Simulation summary

crystal; symmetry; measured; functional; result
MnHfN2; P3m1; -; HSE; calculated smallest valence-to-conduction band separation at the same k-point 2.49 eV
wolframite-type ScNbO4; P2/c; band gap 4.8 eV (monoclinic wolframite-type, powder, UV-vis diffuse reflectance); HSE; "calculated smallest valence-to-conduction band separation at the same k-point 5.22 eV; calculated electronic band gap Eg with SOC included 5.20 eV; density 4.83 g cm⁻³; decomposition energy (negative if stable) -51 meV atom⁻¹"
KBiCdCl6; P-31c; -; HSE; "calculated smallest valence-to-conduction band separation at the same k-point 5.10 eV; calculated electronic band gap Eg with SOC included 3.96 eV; calculated minimum direct band gap with spin-orbit coupling 3.99 eV"
(SF6)(F2); R-3; -; HSE; calculated smallest valence-to-conduction band separation at the same k-point 6.85 eV